Within r²SCAN, Nb5B6 [Cmmm, no. 65] is found to have a vibrational free energy (50 K) of 78 meV/atom, a vibrational free energy (100 K) of 77 meV/atom, a vibrational free energy (200 K) of 72 meV/atom, a vibrational free energy (298 K) of 60 meV/atom, a vibrational free energy (600 K) of -10 meV/atom and a vibrational free energy (1000 K) of -157 meV/atom.

Within r²SCAN, cubic niobium nitride is found to have a shear modulus of 131 GPa, a Young's modulus of 347 GPa, a Poisson ratio of 0.32, a density of 8.27 g/cm³, a hydrostatic bulk modulus of 326 GPa and a universal anisotropy index of 2.5. As measured, it has a shear modulus of 165 GPa (Voigt average of elastic constants measured by neutron scattering), a Young's modulus of 400 GPa (sound velocity), a Poisson's ratio of 0.26 (sound velocity), a density of 8.4 g/cm³ (fcc, 298 K) and a bulk modulus of 319 GPa (on a polycrystal).

YPd2Au [P4/mmm, no. 123] was studied in r²SCAN, where its resistivity times mean free path along worst axis equals 34.1 ×10⁻¹⁶ Ω m².

GeSiSe3 [C2/m, no. 12] was studied in r2SCAN+rVV10, where its calculated layer band gap equals 1.40 eV.

Within r²SCAN, the Va_Mg⁰ defect in Mg2HgCdS4 [I-42m, no. 121] (Mg-rich) is found to have a change of net moment of 0.0 μB.

MgNiGe2O6 [R3, no. 146] was studied in HSE06, on the structure from r2SCAN+U, of the electrons alone, at long wavelengths, where its refractive index equals 1.918 and its birefringence equals 0.030.

Within r²SCAN, Sr2YF7 [R-3] is found to have a density of 4.41 g/cm³, an energy above competing phases of 7 meV/atom and a cohesive energy of 5.74 eV/atom.

Within r2SCAN+U, a (110)-oriented surface of NiSeO4 (nickel selenate) [Cmcm, no. 63] (O-terminated, with Se and 2 O beneath) is found to have an outer atoms move out from slab middle (O) of 0.02 Å.

Ga2SeS2 [Cc] was studied in r²SCAN, where its electron Frohlich coupling equals 0.742, its electron polaron binding equals 23 meV, its electron polaron mass equals 0.29 m_e, its hole Frohlich coupling equals 1.78, its hole polaron binding equals 58 meV and its mean longitudinal polar phonon equals 31 meV.

Within r²SCAN, Pd4Pt [R-3m, no. 166] is found to have a mean interband ε2 from 800 to 2500 nm of 44.

UPtGa [P-62m, no. 189] was studied in r²SCAN, where its rms displacement along one axis at 0 K (U) equals 0.030 Å, its rms displacement along one axis at 0 K (Pt) equals 0.032 Å and its rms displacement along one axis at 0 K (Ga) equals 0.042 Å.

Sc4InC2S [P-6m2, no. 187] was studied in r2SCAN+rVV10, where its density of states within about 0.4 eV of the Fermi level equals 0.272 states/eV per atom.

Within r2SCAN+rVV10 with HSE06 band edges, P21/c ZrO2(11-1) on C2/c BiO2(11-1) is found to have a valence offset (film less substrate) of -0.108 eV and a conduction offset (film less substrate) of 2.78 eV.

Within r2SCAN with HSE06 band edges, the Va_Ca defect in weberite-type calcium pyroantimonate (site 4c at 0.25 0.25 0.25) is found to have a transition level above valence band (-1/-2) of 1.71 eV and a transition level below conduction band (-1/-2) of 2.07 eV.

PbSiC2 [Pmm2, no. 25] (at 2 GPa) was studied in rev-vdW-DF2, where its volume equals 15.1 Å³ per atom.

Within r2SCAN with HSE06 band edges, the Cd_N defect in CdCN2 (cadmium cyanamide) [R-3m, no. 166] (in equilibrium with the phases into which the crystal would decompose) (remark: further charges may be stable) is found to have a formation energy with Fermi level at valence band top (charge +1) of 2.57 eV, a formation energy with Fermi level at valence band top (charge 0) of 4.57 eV, a formation energy with Fermi level at valence band top (charge -1) of 6.72 eV and a formation energy with Fermi level at valence band top (charge -2) of 10.38 eV.

Sb on Mo's site in α-MoO3 [Pnma] (in equilibrium with the phases into which the crystal would decompose) was studied in r2SCAN+rVV10 with HSE06 band edges, where its formation energy with Fermi level in mid gap equals 2.39 eV.

AlRuO4(010) surface [P21/c, no. 14] (terminated by 2 O, with AlRu beneath) was studied in r²SCAN, where its moment within spheres of topmost atoms (Ru) equals 1.24 μB.

FeCo2Ni [P4/mmm, no. 123] was studied in phonons alone in PBEsol, with the spins held in order, at 300 K, where its phonon-limited resistivity at 300 K equals 2.17 μΩ cm and its phonon-limited mean free path of electrons at 300 K equals 64.3 nm.

Ba3In2P4 [C2/c, no. 15] was studied in r2SCAN's bands fitted to HSE06's (with spin-orbit coupling), where its band gap of the bands used, in HSE06 with spin-orbit coupling equals 1.81 eV.

Within r2SCAN+rVV10, Y2MnTe4 [Fd-3m, no. 227] is found to have a magnetic moment of 0.00 μB per atom.

Fm-3m Mg2Si(111) deposited on I41/amd TiO2(112) was studied in r2SCAN+rVV10, where its work of separation equals 0.97 J/m², its shortest distance across equals 1.96 Å and its interface dipole equals -1.84 eV.

Na2CeGeTe4 [P2/m, no. 10] was studied in r2SCAN+rVV10, where its formation energy equals -0.96 eV per atom.

MgIrNiIn [F-43m, no. 216] was studied in LDA, where its volume equals 14.5 Å³ per atom.

Within r²SCAN, Zr3Cu5Al6 [Pmmn, no. 59] is found to have a plasma frequency of 2.46 eV, a rms Fermi velocity of 2.58 ×10⁵ m/s, a resistivity times mean free path of 23.6 ×10⁻¹⁶ Ω m², a lowest plasma frequency of 1.90 eV, a highest plasma frequency of 2.85 eV and a resistivity times mean free path along best axis of 18.5 ×10⁻¹⁶ Ω m².

Within GW (G0W0@r2SCAN), NaIO2F2 [Cmcm, no. 63] is found to have a calculated band gap of 7.63 eV.

Within r2SCAN+rVV10, F-43m GaAs(110) deposited on Pmc21 AlGaN2(100) [wurtzite (11-20)] is found to have a work of separation of 1.16 J/m², a shortest distance across of 1.93 Å and an interface dipole of 0.0521 eV.

CuCd2ScTe4 [I-42m] (on the lattice of CuCd2GaTe4) was studied in PET-MAD-S 1.6 (machine-learned potential), where its bulk modulus equals 55 GPa.

Within SevenNet-0 (machine-learned potential), KLiZnTe2 [C2/m, no. 12] is found to have a lowest optical phonon at the zone centre (negative if imaginary) of 30.94 cm⁻¹.

C18H28CoN6O12 [P-1] was studied in r2SCAN+rVV10, where its distance to the next valence band of its spin equals 0.04 eV and its distance to the valence top of the other spin equals 0.39 eV.

C12H14N4O6Zn [P-1] was studied in r2SCAN+rVV10, where its energy above hull equals 177 meV/atom, its cohesive energy equals 4.85 eV/atom and its density equals 1.83 g/cm³.

Within r2SCAN+rVV10 with HSE06 band edges, a Co(10-10) contact to 1L ZrSe2 (remark: this method failed a lab check: a barrier's change between two contacts, against spectra) is found to have an electron barrier of 0.307 eV and a hole barrier of 0.736 eV.